Calculated properties

| crystal | space group | case | theory | bulk elastic modulus [GPa] | observed |
|---|---|---|---|---|---|
| BaBe$_{2}$WN$_{4}$ | P31c | - | r2SCAN | 129 | - |
| Na$_{2}$HgGeSe$_{4}$ | I$\bar{4}$2m | - | r2SCAN | 28 | - |
| ThBi | Pm-3m | - | r2SCAN+rVV10 | 76 | - |
| Ca2GeO4 | Fddd | - | r2SCAN | 101 | - |
| AgV(SO$_{4}$)$_{2}$ | R$\bar{3}$ | - | r2SCAN+U | 44 | - |
| Ag$_{2}$Sb | Fm$\bar{3}$m | - | PBEsol | 75 | - |
| CaMnF$_{4}$ | I4/mcm | - | r2SCAN+U | 70 | - |
| Mg$_{3}$PtGa$_{3}$Ge$_{2}$ | P$\bar{6}$2m | - | PBEsol | 80 | - |
| NaO3 | Imm2 | - | r2SCAN | 30 | - |
| Ta9Co8CuGa2Ge7 | I-4m2 | - | r2SCAN | 198 | - |
| Ir$_{2}$Rh$_{3}$ | P2$_{1}$/m | - | PBEsol | 333 | - |
| GaSe$_{2}$ | P1 | - | r2SCAN+rVV10 | 27 | - |
| Zr$_{6}$FeAs$_{2}$ | P$\bar{6}$2m | - | r2SCAN | 121 | - |
| Sr$_{3}$Ga$_{4}$O$_{9}$ | P$\bar{1}$ | - | r2SCAN | 82 | - |
| Hg5S2Se3 | Imm2 | - | PET-MAD-S 1.6 (machine-learned potential) | 49 | - |
| Sc$_{6}$Zn$_{5}$In | Immm | - | r2SCAN | 80 | - |
| YLu3Sb2Se2 | Cm | - | SevenNet-0 (machine-learned potential) | 77 | - |
| Hf$_{3}$SnC$_{2}$ | P6$_{3}$/mmc | - | r2SCAN | 170 | - |
| MoRe3CN | P3m1 | - | r2SCAN | 399 | - |
| Be$_{4}$B | P4/nmm | - | PBE0 | 142 | bulk modulus = 132 GPa (ceramic, contains BeO and BeB2 impurities and some porosity) |
| C14 HfAl$_{2}$ | - | - | PBEsol | 125 | - |
| GdFeO3 | Pnma | - | revPBE | 155 | bulk modulus = 182.9 GPa (orthorhombic perovskite, single crystal, high-pressure single-crystal X-ray diffraction) |
| SnWO$_{4}$ | P2$_{1}$3 | - | r2SCAN | 19 | bulk modulus = 22.9 GPa (powder, synchrotron XRD in a diamond-anvil cell) |
| Sc$_{2}$Zr$_{3}$Ni$_{2}$ | C2/m | - | r2SCAN | 94 | - |
| RbAu3In4 | P4/mmm | - | r2SCAN | 51 | - |
| ZrCo$_{7}$ | Fm$\bar{3}$m | on the lattice of ZrIr7 | PET-OMat-S (machine-learned potential) | 30 | - |
| Pb$_{3}$Mn$_{2}$V$_{2}$SiO$_{12}$ | I4$_{1}$/acd | - | r2SCAN+U | 110 | - |
| Cs$_{4}$PtS | P4/mmm | - | r2SCAN | 15 | - |
| ZrCoRhIn | F$\bar{4}$3m | - | r2SCAN | 160 | - |
| Zr$_{3}$AlC | Cmcm | - | PBEsol | 131 | - |
| Fe$_{2}$PdCo$_{6}$ | C2/m | - | SevenNet-0 (machine-learned potential) | 186 | - |
| Sr$_{2}$Pt$_{6}$BP | R$\bar{3}$m | - | r2SCAN | 142 | - |